DFT results

Q: What does DFT-HSE06 give for SrFeTi(PO4)3 (space group R3c, #161)?
A: The high-frequency relative permittivity is 3.16, the refraction index is 1.78, the refractive index anisotropy (Δn) is 0.030, the sub-bandgap reflectance is 0.078 and the high-frequency polarizability α_∞ is 23.6 Å³ per formula unit.

Task: estimate the DFT-r2SCAN result for TlYO3 (space group Ibca, #73).
Answer: high-frequency relative permittivity 5.00, lowest optical phonon frequency at Γ 67 cm^-1 and highest zone-centre vibrational frequency including the LO shift 576 cm^-1

Q: What does r²SCAN and r²SCAN+rVV10 give for Y4MgSe7 (space group Cm, #8)?
A: The high-frequency relative permittivity is 7.23, the refraction index is 2.69, the refractive index anisotropy (Δn) is 0.100, the sub-bandgap reflectance is 0.210, the high-frequency polarizability α_∞ is 48.1 Å³ per formula unit and the highest polar longitudinal optical phonon frequency is 275 cm^-1.

Q: What does RPBE give for Bi3FeMo2O12 (space group C2/c)?
A: The high-frequency relative permittivity is 5.67.

Task: estimate the DFT-r2SCAN result for HfFeIrAl (space group F-43m).
Answer: high-frequency relative permittivity 28.8, ε_ionic 12.5, refraction index 5.37, refractive index anisotropy (Δn) 0.000, sub-bandgap reflectance 0.470 and high-frequency polarizability α_∞ 12.5 Å³ per formula unit

Q: What does DFT-r2SCAN give for HgZnS2 (space group P-4m2, #115)?
A: The high-frequency relative permittivity is 7.10, the ε_ionic is 8.43, the refraction index is 2.66, the refractive index anisotropy (Δn) is 0.005, the sub-bandgap reflectance is 0.206 and the high-frequency polarizability α_∞ is 14.4 Å³ per formula unit.

Task: estimate the DFT-HSE06 result for alpha-Zr2N2S.
Answer: high-frequency relative permittivity 7.96, refraction index 2.82, refractive index anisotropy (Δn) 0.015, sub-bandgap reflectance 0.227 and high-frequency polarizability α_∞ 12.2 Å³ per formula unit

Task: estimate the DFT-r2SCAN result for Zn2SiS4 (space group I-42m, #121).
Answer: high-frequency relative permittivity 5.12, ε_ionic 2.92, refraction index 2.26, refractive index anisotropy (Δn) 0.020, sub-bandgap reflectance 0.150 and high-frequency polarizability α_∞ 20.0 Å³ per formula unit

Task: estimate the DFT-HSE06 result for Ba4CaTi5O15 (space group P4/mmm, #123).
Answer: high-frequency relative permittivity 5.35, refraction index 2.31, refractive index anisotropy (Δn) 0.003, sub-bandgap reflectance 0.157 and high-frequency polarizability α_∞ 44.1 Å³ per formula unit

Q: What does DFT-HSE06 give for Ba3Mo2O6N2 (space group R-3m, #166)?
A: The high-frequency relative permittivity is 3.78, the refraction index is 1.95, the refractive index anisotropy (Δn) is 0.129, the sub-bandgap reflectance is 0.103 and the high-frequency polarizability α_∞ is 25.5 Å³ per formula unit.

Q: What does DFT-HSE06 give for LiFe2F6 (space group P4_2nm, #102)?
A: The high-frequency relative permittivity is 2.53, the refraction index is 1.59, the refractive index anisotropy (Δn) is 0.098, the sub-bandgap reflectance is 0.052 and the high-frequency polarizability α_∞ is 8.16 Å³ per formula unit.

Q: What does r²SCAN+U and HSE06 give for BiNiCrO5 (space group P-1)?
A: The high-frequency relative permittivity is 5.12, the ε_ionic is 13.1, the refraction index is 2.26, the refractive index anisotropy (Δn) is 0.192, the sub-bandgap reflectance is 0.150 and the high-frequency polarizability α_∞ is 14.4 Å³ per formula unit.

Task: estimate the DFT-HSE06 result for Cu2MgMn3O8 (space group P4332).
Answer: high-frequency relative permittivity 11.0, refraction index 3.32, refractive index anisotropy (Δn) 0.000, sub-bandgap reflectance 0.288 and high-frequency polarizability α_∞ 26.2 Å³ per formula unit

Task: estimate the r²SCAN and r²SCAN+rVV10 result for InBr2 (space group Pnna).
Answer: high-frequency relative permittivity 4.03, ε_ionic 8.76, refraction index 2.01, refractive index anisotropy (Δn) 0.082, sub-bandgap reflectance 0.112 and high-frequency polarizability α_∞ 12.4 Å³ per formula unit

Q: What does DFT-HSE06 give for BaAg2GeSeS3 (space group Cm, #8)?
A: The high-frequency relative permittivity is 5.92, the refraction index is 2.43, the refractive index anisotropy (Δn) is 0.221, the sub-bandgap reflectance is 0.174 and the high-frequency polarizability α_∞ is 28.4 Å³ per formula unit.

Task: estimate the DFT-HSE06 result for HfAs2O7 (space group C2/c).
Answer: high-frequency relative permittivity 3.06, refraction index 1.75, refractive index anisotropy (Δn) 0.061, sub-bandgap reflectance 0.074 and high-frequency polarizability α_∞ 13.6 Å³ per formula unit

Experiment gives TiS2 (P-3m1) an electronic permittivity of 13.7 (in the basal plane, infrared reflectivity) and a refractive index of 3.79 (at 589 nm, only one index listed).
Q: What does DFT-HSE06 give for 1T-TiS2 (space group P-3m1, #164)?
A: The high-frequency relative permittivity is 11.9, the refraction index is 3.45, the refractive index anisotropy (Δn) is 1.320, the sub-bandgap reflectance is 0.303 and the high-frequency polarizability α_∞ is 10.8 Å³ per formula unit.

Q: What does DFT-HSE06 give for Sc6WO12 (space group R-3)?
A: The high-frequency relative permittivity is 4.40, the refraction index is 2.10, the refractive index anisotropy (Δn) is 0.044, the sub-bandgap reflectance is 0.126 and the high-frequency polarizability α_∞ is 27.3 Å³ per formula unit.

Task: estimate the DFT-r2SCAN result for Cu2ZnSiTe2S2 (space group C2, #5).
Answer: high-frequency relative permittivity 8.79, ε_ionic 2.28, refraction index 2.96, refractive index anisotropy (Δn) 0.153, sub-bandgap reflectance 0.245 and high-frequency polarizability α_∞ 30.2 Å³ per formula unit

Task: estimate the HSE06, on the structure from r²SCAN+U result for RbNa2CrO4 (space group I-42m, #121).
Answer: high-frequency relative permittivity 2.76

Q: What does DFT-HSE06 give for CuHgSCl (space group Pmma, #51)?
A: The high-frequency relative permittivity is 5.14, the refraction index is 2.27, the refractive index anisotropy (Δn) is 0.263, the sub-bandgap reflectance is 0.151 and the high-frequency polarizability α_∞ is 12.2 Å³ per formula unit.

Q: What does DFT-HSE06 give for CoFeP4O12 (space group C2/c, #15)?
A: The high-frequency relative permittivity is 2.67, the refraction index is 1.63, the refractive index anisotropy (Δn) is 0.017, the sub-bandgap reflectance is 0.058 and the high-frequency polarizability α_∞ is 18.5 Å³ per formula unit.

As measured, WSe2 (P63/mmc) has a refractive index of 4.5. As measured, WSe2 (layered, uniaxial, P63/mmc) has a size of the birefringence of 1.34 (at 1550 nm, optically negative, spectroscopic ellipsometry).
Task: estimate the DFT-HSE06 result for WSe2 (space group P6_3mc, #186).
Answer: high-frequency relative permittivity 11.2, refraction index 3.35, refractive index anisotropy (Δn) 1.305, sub-bandgap reflectance 0.292 and high-frequency polarizability α_∞ 11.6 Å³ per formula unit

Task: estimate the r²SCANh result for BaCaTi2O6 (space group P4/mmm, #123).
Answer: high-frequency relative permittivity 5.39, lowest optical phonon frequency at Γ -152 cm^-1 and highest zone-centre vibrational frequency including the LO shift 875 cm^-1